{"formula": "AcMnN2", "sg": "#64", "xc": "r²SCAN", "V/N [A^3/atom]": 15.1}
{"formula": "MgSO4·4H2O", "sg": "P21/c", "observed": "volume 8.84 Å³/atom (diffraction)", "xc": "r2SCAN+rVV10", "V/N [A^3/atom]": 8.5}
{"formula": "Pd4InSn2Sb", "sg": "#139", "xc": "vdW-DF2", "V/N [A^3/atom]": 23.9}
{"formula": "CuPt-ordered In0.5Ga0.5As", "xc": "r²SCAN", "V/N [A^3/atom]": 25.6}